Compound, Space group, System, Theory, Remark, Mean atomic volume [Å3/atom], measured
C5H12ClN, "P21/c, #14", -, r²SCAN+rVV10, -, 8.7, "volume 9.21 Å³/atom (173 K, diffraction)"
Zr2Hf3Sc, "P-62m, #189", -, r2SCAN, -, 22.9, -
C24H16Cl4Cu2FeN8, "P-1, #2", -, r²SCAN+rVV10, -, 11.3, -
Zn3GeF8, "Cm, #8", -, r2SCAN, -, 15.3, -
Si0.109Ge0.891, "Fd-3m, #227", random-alloy phase, r2SCAN, -, 22.5, -
Zn2KCs3F9, "P-3m1, #164", -, r2SCAN, -, 16.9, -
eta-AuSn4, Ccce, -, r2SCAN, -, 25.5, AuSn4 (Aea2): volume 24.84 Å³/atom (diffraction)
Zr8FeNiCo2, P422, -, r2SCAN, -, 18.5, -
CuCaAsF, "P4/nmm, #129", +0.5% axial strain in the [100] direction, r2SCAN, -, 16.4, -
ordered In0.25Ga0.75N, "R3m, #160", -, PET-OMat-S+D3(BJ) (machine-learned potential), -, 12.5, -
Ca3SrBa3, "P6/mmm, #191", -, r2SCAN, -, 56.5, -
Rb3InI6O18, "P-1, #2", -, r2SCAN, -, 17.5, -
PaCuSe3, "Cmcm, #63", -, r2SCAN, -, 23.2, -
MnCr2GeN, "I4/mcm, #140", -, r2SCAN, -, 12.0, -
Al2CoFe4, "R-3m, #166", at 4 gigapascals, EAM (force field), -, 12.1, -
AgInTe2, I-42d, -, HSE06, -, 34.2, volume 33.02 Å³/atom (diffraction)
Zn2SnGeO6, R3, -, rigid-ion Morse (force field), -, 10.2, -
AlTaCu2, "Cm, #8", -, r2SCAN, -, 13.8, -
C22H12S4, "P-1, #2", -, rVV10, doubtful: the cell isn't fully relaxed, 10.8, "volume 10.92 Å³/atom (93 K, diffraction)"
Ti3Pb4TeO13, "R3m, #160", -, r²SCANh, -, 13.1, -
TaTi2C, "P63/mmc, #194", -, HSE06, -, 14.2, -
Au4In7Sn, P-43m, -, PBEsol, -, 23.4, -
wurtzite AlAs, "P63mc, #186", -, WC, -, 22.9, AlAs (F-43m): volume 22.67 Å³/atom (diffraction)
SrPd2Al, P63/mmc, -, AM05, -, 21.5, -